At the r2SCAN+rVV10 level, Cs$_5$I$_3$Br$_2$ [C2/m, no. 12] shows a cell volume per atom of 52 Å³/atom.
At the r²SCAN level, Ni$_3$CoSe$_4$ [P$\bar{4}$3m, no. 215] shows a cell volume per atom of 19 Å³/atom.
In the lab, unstrained Ca3SnO (Pm-3m) shows a volume of 22.59 Å³/atom (diffraction). At the HSE06 level, antiperovskite Ca$_3$SnO [Pm$\bar{3}$m, no. 221] (-1.5% [111] uniaxial strain) shows a cell volume per atom of 22 Å³/atom.
At the r2SCAN+rVV10 level, W2As3TeSe3 [P312] shows a cell volume per atom of 24 Å³/atom.
According to r²SCAN, SrPt$_2$Sb$_2$ [P2$_1$/m, no. 11] has a cell volume per atom of 23 Å³/atom.
At the r²SCAN level, La$_6$SbBi$_5$ [C2/m, no. 12] (-1.5% [100] uniaxial strain) shows a cell volume per atom of 36 Å³/atom.
At the r2SCAN+rVV10 level, Rb$_2$CoFeSe$_4$ [Fddd, no. 70] shows a cell volume per atom of 28 Å³/atom.
According to r²SCAN, Sr$_3$Ti$_2$TaO$_9$ [P$\bar{3}$c1, no. 165] has a cell volume per atom of 12 Å³/atom.
At the r²SCAN level, HfZr2N4 [Pnma] shows a cell volume per atom of 12 Å³/atom.
At the HSE06 level, Sr$_5$Sb$_2$OTe [P4/mmm, no. 123] shows a cell volume per atom of 33 Å³/atom.
At the r²SCAN level, ScB$_4$Sb$_5$ [I$\bar{4}$, no. 82] shows a cell volume per atom of 21 Å³/atom.
When Ca2Al2SiO7 (P-421m) is measured, the volume is 12.57 Å³/atom (diffraction). At the r²SCAN level, C2AS (Ca$_2$Al$_2$SiO$_7$) [P2$_1$, no. 4] shows a cell volume per atom of 12 Å³/atom.
At the r2SCAN+rVV10 level, SiSeS [Ima2, no. 46] shows a cell volume per atom of 26 Å³/atom.
At the rev-vdW-DF2 level, Sn3PtS2Se6 [P2/m] shows a cell volume per atom of 24 Å³/atom.
At the HSE06 level, In$_2$SMoO$_8$ [Cmmm, no. 65] shows a cell volume per atom of 11 Å³/atom.
At the r²SCAN level, WGa [I4$_1$/amd, no. 141] shows a cell volume per atom of 15 Å³/atom.
At the r2SCAN+rVV10 level, RuAs$_4$ [C2/m, no. 12] shows a cell volume per atom of 19 Å³/atom.
According to r²SCAN, BeSnAsP [Cc, no. 9] has a cell volume per atom of 21 Å³/atom.
At the r²SCAN level, W3B4 [Immm] shows a cell volume per atom of 10 Å³/atom.
At the r2SCAN+U level, Na$_5$CoO$_2$(CO$_3$) [P2, no. 3] shows a cell volume per atom of 15 Å³/atom.
According to r²SCAN, MgCu$_4$ZnGa$_2$ [P4/mmm, no. 123] has a cell volume per atom of 13 Å³/atom.
According to r2SCAN+rVV10, rhombohedral Bi3 Ce1 K4 S8 [R-3m] has a cell volume per atom of 27 Å³/atom.
According to r²SCAN, Hf$_2$NbFe$_8$Al [R3m, no. 160] has a cell volume per atom of 14 Å³/atom.
According to r²SCAN, La(SO$_4$)(OH) [P2$_1$/c, no. 14] has a cell volume per atom of 12 Å³/atom.